First-principles data

Compound, Symmetry, System, experiment, Method, Electronic specific heat coefficient [mJ/(mol K²)]
MoAg3, Pmmm, -, -, PBEsol+DMFT, 9.196
WFeIr2, I4/mmm, -, -, PBEsol+DMFT, 25.488
ZrWV2, Fm-3m, -, -, PBEsol+DMFT, 21.984
L10 CoPt, P4/mmm, -, -, PBEsol+DMFT, 34.94
VAu, P21/m, -, -, PBEsol+DMFT, 5.680
WCo4Cu, F-43m, -, -, PBEsol+DMFT, 18.342
ScNi4Li, F-43m, -, -, PBEsol+DMFT, 20.802
VPtSe4, C2/m, "two-dimensional (2D) nanosheet, 2 layers", -, PBEsol+DMFT, 33.996
Au2Ni3, I4/mmm, at 3 GPa, -, PBEsol+DMFT, 52.20
CuAl2-type FeGe2, -, +1.5% uniaxial strain along [001], -, PBEsol+DMFT, 30.78
ScV2Ga4, I4/mmm, at 8 GPa, -, PBEsol+DMFT, 10.094
TiNbFe4, P-3m1, -, -, PBEsol+DMFT, 34.392
Mn2Ga2AlIn, Pmm2, Pmm2 order with 100% unlike pairs, -, PBEsol+DMFT, 67.56
1T-VTe2, P-3m1, -, -, PBEsol+DMFT, 18.690
NbAg5Zn4, P4/mmm, -, -, PBEsol+DMFT, 9.19
FeB4, Pnnm, -3% biaxial strain in the (001) plane, unstrained FeB4 (Pnnm): Sommerfeld coefficient 10.2 mJ/(mol K²) (from the specific heat), PBEsol+DMFT, 3.960